Simulation summary

Ba3Fe2WO9 in P63/mmc by r²SCAN+U => average volume per atom 13.6 A^3/atom
tetragonal SrSnO3, under biaxial strain of -1.5% in the (001) plane by rigid-ion Morse (force field) => average volume per atom 13.1 A^3/atom [observed: unstrained SrSnO3 (Pnma): volume 13.13 Å³/atom (diffraction)]
Mg4IrCuIn2 in P-6m2 by HSE06 hybrid DFT => average volume per atom 19.5 A^3/atom
Ti4C3 in R-3m by r2SCAN meta-GGA => average volume per atom 11.5 A^3/atom
CaV2O4 in C2221 by r²SCAN+U => average volume per atom 10.6 A^3/atom [observed: CaV2O4 (Pnma): volume 10.54 Å³/atom (diffraction)]
Cs3ScF6 in P4/mnc by r2SCAN meta-GGA => average volume per atom 21.9 A^3/atom
Rb3K3MgBr8 in R-3m by r²SCAN+rVV10 => average volume per atom 38.2 A^3/atom
CsHg2 in Imma by r²SCAN+rVV10 => average volume per atom 35.9 A^3/atom
AgCuGa2Se4 in I-4 by HSE06 hybrid DFT => average volume per atom 23.6 A^3/atom
S in P3221, +0.75% uniaxial strain along [0001] by DFT-LDA (remark: doubtful: it relaxed to a cell whose proportions differ from the given one's by over 8%) => average volume per atom 21.4 A^3/atom [observed: unstrained S (Fddd): volume 25.76 Å³/atom (298 K, diffraction)]
SrIn2I4 in C2/m by r²SCAN+rVV10 => average volume per atom 41.8 A^3/atom
Y4SnSbS2 in P2/m by vdW-DF3-opt2 => average volume per atom 24.9 A^3/atom
Bi2Cu3O6 in R-3m by r²SCAN+U+rVV10 => average volume per atom 14.9 A^3/atom
Co5GaC2 in Immm, under biaxial strain of +0.5% in the (001) plane by DFT (PBEsol) => average volume per atom 9.4 A^3/atom
Nb6MoPd in Fmmm by r2SCAN meta-GGA => average volume per atom 17.3 A^3/atom
KNa2LiH4 in Cmcm by r2SCAN meta-GGA => average volume per atom 14.7 A^3/atom
ZnHfO3 in R-3c by r2SCAN meta-GGA => average volume per atom 11.8 A^3/atom
K3Rb2AuO2Te in P-4m2 by SevenNet-0 (machine-learned potential) => average volume per atom 32.4 A^3/atom
C10H16Cl4Se in C2/c by r²SCAN+rVV10 => average volume per atom 10.4 A^3/atom
Bi2Fe2O5 in P-3 by r²SCAN+U+rVV10 => average volume per atom 13.6 A^3/atom
GaHf5S8 in C2/m by r2SCAN meta-GGA => average volume per atom 21.2 A^3/atom
La6Sn2ON in Fm-3m by HSE12s => average volume per atom 26.2 A^3/atom
PtWO4 in P21/m, no spin by B3LYP => average volume per atom 26.2 A^3/atom
Ta2Mo in P-3m1 by EAM (force field) => average volume per atom 17.1 A^3/atom